Simulation summary

Bi₃CrSe₆ [P2₁/m, no. 11]
functional: r2SCAN+rVV10
electron mass (at 8° from a): 0.40 m_e
electron mass (along b): 0.66 m_e
electron mass (at 8° from the normal to the ab plane): 2.7 m_e

NiPtZn [Cm]
functional: r2SCAN
log moment slope with log volume: 1.79
hydrostatic bulk modulus: 195 GPa

Zr₆AgAu [Pm3̄, no. 200]
functional: r2SCAN
interband ε2 (0.5 eV): 66
interband ε2 (0.75 eV): 45
interband ε2 (1 eV): 53
interband ε2 (1.25 eV): 41
interband ε2 (1.5 eV): 45
interband ε2 (2 eV): 23

CoRhF₆ [P1̄, no. 2]
functional: r2SCAN+U
elastic constant (C45): 1.0 GPa
elastic constant (C46): 2.2 GPa
elastic constant (C56): -22.5 GPa

WO3 [Pbcn], at 3 GPa
functional: r2SCAN
lowest optical phonon at the zone centre (negative if imaginary): -63.50 cm⁻¹

Ba₂CaV₂O₈ [R3̄m, no. 166]
functional: r2SCAN
remark: doubtful
hole mass (harmonic mean over directions): 3.113 m_e

ZnFeAlO₄ [Imma, no. 74]
functional: r2SCAN+U and HSE06
strongest infrared line: 350 cm-1
strongest infrared line's intensity: 1117 km/mol
total infrared intensity: 5188 km/mol
highest polar longitudinal frequency: 738 cm-1

Ti₂WMoS₂Se₆ [Pmm2, no. 25]
functional: v2-sregTM
density of states within about 0.4 eV of the Fermi level: 0.536 states/eV per atom

Ba₂(BO₃)Br [P3̄m1, no. 164]
functional: r2SCAN
nearest neighbours (B–O): 1.39 Å
nearest neighbours (Ba–O): 2.58 Å
nearest neighbours (Ba–Br): 3.34 Å

Sc2InAl2N5 [R-3m]
functional: PBEsol
volume: 10 Å³/atom

trigonal CaMg₂Sb₂(0001) with a tetragonal InGaP₂(100) [zincblende (110)] overlayer
functional: r2SCAN+rVV10
work of separation: 0.893 J/m²
shortest distance across: 2.49 Å
interface dipole: 0.980 eV

Ba₂CaSnTe₄ [Pmc2₁, no. 26], point defect Hᵢ
functional: r2SCAN, against HSE06's band edges
defect's donor level, below the conduction-band bottom: 1.29 eV
defect's deepest level, from the nearer band edge: 0.73 eV
defect's acceptor level, above the valence-band top: 0.73 eV
formation energy of interstitial H⁺ at the valence-band top: 0.88 eV

LaPd₄Cu₂ [I4/mmm, no. 139]
functional: r2SCAN
volume: 17 Å³/atom

HfTi7O16 [P1]
functional: GFN1-xTB (tight binding)
remark: doubtful
mean electron mass: 3.32 m_e

CaLa₂SbN [P4/mmm, no. 123]
functional: r2SCAN+rVV10
plasma frequency: 4.39 eV
rms Fermi velocity: 5.45 ×10⁵ m/s
resistivity times mean free path: 14.6 ×10⁻¹⁶ Ω m²
lowest plasma frequency: 4.31 eV
highest plasma frequency: 4.54 eV
resistivity times mean free path along best axis: 14.0 ×10⁻¹⁶ Ω m²

rock-salt niobium carbide [Fm3̄m, no. 225], +1.5% uniaxial strain along [111]
functional: PBEsol
lowest optical phonon at the zone centre (negative if imaginary): 533.2 cm⁻¹

Sc₃Mg₃PdPt₂ [P6̄2m, no. 189]
functional: PBEsol + SOC
superconducting gap: 0.40 meV
gap spread: 29 %
London penetration depth: 93 nm
coherence length: 72 nm
Sommerfeld coefficient with phonon enhancement: 36 mJ/(K² mol of formula units)
states of both spins at Fermi level: 0.97 per eV per atom

Th2AmO6 [P-3m1]
functional: r2SCAN
volume: 14 Å³/atom

Ba2ScUO6 [Fm-3m]
functional: r2SCAN+U
field gradient Vzz (Ba): 0.00 ×10²¹ V/m²
field gradient Vzz (Sc): 0.00 ×10²¹ V/m²
field gradient Vzz (U): 0.00 ×10²¹ V/m²
field gradient Vzz (O): -0.65 ×10²¹ V/m²
field gradient's asymmetry (O): 0.00
quadrupole coupling size (O): 0.400 MHz

LaYNi₂P₂ [P3̄m1, no. 164]
functional: r2SCAN
reflectance (450 nm): 37 %
reflectance (550 nm): 38 %
reflectance (633 nm): 40 %
reflectance (650 nm): 40 %

Ca₄CoNi₂C₅ [C2/m, no. 12]
functional: r2SCAN
shear modulus: 32.8 GPa
Young's modulus: 87.1 GPa
Poisson ratio: 0.33
density: 3.52 g/cm³
hydrostatic bulk modulus: 81.9 GPa
universal anisotropy index: 4.1

γ-yttrium disilicate [P2₁/c, no. 14], point defect V(Si)⁰, Si-rich
functional: r2SCAN
change of net moment: 0.0 μB

PdScF₆ [P1̄, no. 2], (010) facet, F-terminated, with 2 F beneath
functional: r2SCAN
filled surface states above valence top: 0.15 eV
empty surface states below conduction bottom: 0.17 eV
tensile surface stress averaged over directions: 0.2 N/m

SmScO3 [Pnma]
functional: r2SCAN+D3
lattice constant a: 5.759 Å
lattice constant b: 7.936 Å
lattice constant c: 5.497 Å
measured: a = 5.759, b = 7.963, c = 5.528 Å (orthorhombic perovskite, Pnma setting, powder X-ray diffraction, on the paper's own axes)

calcium ferrite-type strontium scandate, point defect Li(Sr)
functional: r2SCAN with HSE06 band edges
zero phonon line (electron capture at charge 0): 4.50 eV
relaxation energy (electron capture at charge 0): 1.06 eV
mean phonon energy (electron capture at charge 0): 57 meV
lower bound on the Huang Rhys factor (electron capture at charge 0): 18.6
classical barrier to nonradiative capture (electron capture at charge 0): 2.80 eV
emission peak if radiative (electron capture at charge 0): 3.44 eV

AlMo₄Se₈ [F4̄3m, no. 216]
functional: HSE06
calculated band gap: 0.9 eV

Mg₂RhBi₂ [I4₁/amd, no. 141]
functional: r2SCAN+rVV10
calculated band gap: 0.0 eV

Pt5Ga3 [Cmmm]
functional: r2SCAN
elastic constant (C11): 269 GPa
elastic constant (C12): 185 GPa
elastic constant (C13): 169 GPa
elastic constant (C22): 267 GPa
elastic constant (C23): 188 GPa
elastic constant (C33): 288 GPa

Zn₂NBr [Pna2₁, no. 33]
functional: r2SCAN shifted to the HSE06 gap
onset of direct absorption at 1 per μm: 3.51 eV
calculated onset above band gap: 0.13 eV
onset of direct absorption at 10 per μm: 4.59 eV
direct absorption at 589 nm: 0.00 per μm
efficiency of an ideal solar cell 0.5 μm thick by direct absorption: 1.2 %

Ba2InCrTe5 [Cmc21]
functional: r2SCAN+rVV10
nearest neighbours (In–Te): 2.71 Å
nearest neighbours (Cr–Te): 2.78 Å
nearest neighbours (Ba–Te): 3.40 Å

PtBiS [P2₁3, no. 198], (001) facet, 9.4 Å film
functional: HSEsol+SOC
work function: 4.8 eV

ZnInON [Pmc2₁, no. 26]
functional: r2SCAN
mean phonon frequency (Zn): 178 cm-1
mean phonon frequency (In): 157 cm-1
mean phonon frequency (O): 415 cm-1
mean phonon frequency (N): 519 cm-1